With PET-OMat-S (machine-learned potential), we obtain for Ge2Si3Sn (I-4m2, tetragonal) a B0 of 65 GPa.
Calculations on sylvanite AgAuTe4 with r2SCAN meta-GGA yield a B0 of 31 GPa. In experiments on it, the bulk modulus is 41.1 GPa (low-pressure monoclinic P2/c, single crystal, 300 K, high-pressure XRD).
With r2SCAN+U+rVV10, we obtain for Co3(PO4)2·8H2O (C2/m, monoclinic) a B0 of 54 GPa.
Calculations on Hf2Ta2Al3 intermetallic (P6/mmm, hexagonal) with r2SCAN meta-GGA yield a B0 of 151 GPa.
Calculations on gallium aluminum arsenide (Ga4AlAs5) (I-4, tetragonal) with HISS yield a B0 of 80 GPa.
With r2SCAN meta-GGA, we obtain for Y12Co5Al intermetallic (Immm, orthorhombic) a B0 of 56 GPa.
Calculations on LaPtSi (I41md) with r2SCAN+rVV10 yield a B0 of 118 GPa.
Calculations on aluminum selenide (Al7Se10) (R32, rhombohedral) with r2SCAN+rVV10 yield a B0 of 28 GPa.
Calculations on Ti2Zn intermetallic (P63/mmc, hexagonal) with DFT (PBEsol) yield a B0 of 122 GPa.
With r2SCAN+D4, we obtain for AsSe2Te (P1, triclinic) a B0 of 8 GPa.
With r2SCAN meta-GGA, we obtain for titanium nickel phosphide (TiNiP2) (Pnma, orthorhombic) a B0 of 154 GPa.
Calculations on KO2 (Immm) with r2SCAN meta-GGA yield a B0 of 28 GPa.
Calculations on Sr3Ir (P6322) with MACE-MPA-0 (machine-learned potential) yield a B0 of 24 GPa.
Calculations on KSnBi intermetallic (R3m, rhombohedral) with r2SCAN meta-GGA yield a B0 of 22 GPa.
With revPBE+D3, we obtain for chalcopyrite zinc germanium arsenide a B0 of 70 GPa.
Calculations on H8N3O2P (P21/c, monoclinic) with r2SCAN+rVV10 yield a B0 of 27 GPa.